Calculated properties

Compound & Symmetry & System & measured & Theory & Remark & Calculated minimum vertical band gap [eV] \\
\hline
cubic AsGa & - & pressure: 8 GPa & AsGa (cubic, F-43m) at ambient pressure: band gap 1.42 eV (direct) & GW (G0W0@PBEsol) & - & 2.158 \\
wurtzite BN & - & pressure: 6 GPa & BN (hexagonal (layered), P63/mmc): smallest direct gap 6.42 eV (film, 300 K, photocurrent excitation spectroscopy) & r2SCAN+D3(BJ) & - & 9.114 \\
rhombohedral KNbO3 & R3m & -2.25% biaxial strain in the (0001) plane, other dimensions held & - & GW (G0W0@PBE) & - & 3.889 \\
AlIn2N3 & P3m1, trigonal & keeping the Ga2AlN3 lattice & - & DFT-PBE & - & 0.744 \\
chalcopyrite MgSiN2 & I-42d & +3% uniaxial strain along [110], other dimensions held & MgSiN2 (Pna21): smallest direct gap 6.35 eV (film, optical transmittance) & DFT-PBEsol & - & 3.546 \\
Al2AsGaP2 & I-4m2, tetragonal & - & - & GW (G0W0@PBE) & - & 2.484 \\
F3Lu & P-3m1, trigonal & - & - & DFT (r2SCAN) & - & 8.166 \\
ZB InP & - & ε_[111] = -0.5%, uniaxial & unstrained InP (zincblende, F-43m): band gap 1.41 eV (0 K) & DFT-PBEsol & - & 0.544 \\
rutile O2Sn & P42/mnm, tetragonal & -1.5% (001) biaxial strain & unstrained O2Sn (tetragonal, P42/mnm): band gap 3.6 eV & HSE03 & - & 2.648 \\
Na2Te & Fm-3m & at 2 GPa & - & r2SCAN+D3(BJ) & - & 3.056 \\
rock-salt IK & - & - & band gap 6.0 eV (rocksalt) & PBE0@PBE & - & 5.731 \\
CaO2Zn & P-4m2, tetragonal & - & - & PBE0@PBE & - & 4.245 \\
AlO4Ta & C2/m, monoclinic & -1% (001) biaxial strain & - & DFT-PBEsol & - & 4.409 \\
Mg3Zn5S8 & Pm & +2% biaxial strain in the (100) plane, other dimensions held & - & HSE06@PBE & - & 3.305 \\
BaSe & Fm-3m, cubic & keeping the BaS lattice & unstrained BaSe (NaCl structure, Fm-3m): smallest direct gap 3.66 eV (2 K, at X) & B3PW91 & - & 3.310 \\
cubic SrHfO3 & Pm-3m & - & SrHfO3 (Pnma): band gap 6.1 eV (film, spectroscopic ellipsometry) & HSE06@PBE & - & 5.875 \\
N6Sc5Y & C2/m, monoclinic & - & - & DFT (r2SCAN) & - & 1.065 \\
Ga3P2Sb & I-4m2, tetragonal & - & Ga3P2Sb (alloy, F-43m): band gap 1.65 eV (film) & DFT-PBEsol & - & 0.436 \\
LiS2Sc & R-3m, rhombohedral & - & - & MS2 & - & 2.953 \\
dolomite-type C2CdMgO6 & - & - & - & TPSS & - & 4.820 \\
C2SiZr & P3m1, trigonal & -4.5% (0001) biaxial strain & - & PBE0 & doubtful: the step to a band edge, which was taken from another method's bands, may not hold here & 1.252 \\
Al3GaN4 & I-42m, tetragonal & -3% (100) biaxial strain & Al3GaN4 (alloy, P63mc): band gap 5.2 eV (film, doped, 295 K, photoluminescence) & HSE06@PBE & - & 4.513 \\
Cd2PbSeTe2 & Imm2, orthorhombic & pressure: 2 GPa & - & DFT-PBEsol & - & 1.098 \\
CLi & Immm, orthorhombic & pressure: 2 GPa & - & HSE06@PBE & - & 4.566 \\
Ge2N4Si & I-42d, tetragonal & - & - & HSE06@PBE & - & 4.215 \\
antifluorite Na2S & Fm-3m & -1% biaxial strain in the (001) plane & - & DFT (LDA) & - & 2.344 \\
CdO4Zn3 & Amm2, orthorhombic & - & CdO4Zn3 (alloy, P63mc): band gap 2.46 eV (film, near-band-edge luminescence) & TPSS & - & 0.406 \\
GeSi4Sn & Imm2, orthorhombic & - & - & HSE06@PBE & - & 0.929 \\
Al2InN4Sc & P4mm, tetragonal & - & - & DFT-PBEsol & - & 0.743 \\
O3-NaO2Rh & - & - & band gap 1.8 eV (298 K, UV-vis diffuse reflectance) & PBE0@PBE & - & 4.016 \\
MgCdPb2O4 & P4mm & - & - & rev-vdW-DF2 & - & 1.682 \\
α-quartz SiO2 & P3121 & +2.4% biaxial strain in the (0001) plane, other dimensions held & unstrained SiO2 (P42/mnm): optical gap 8.75 eV (single crystal, 290 K, optical absorption threshold) & PBE+D3 & - & 6.026 \\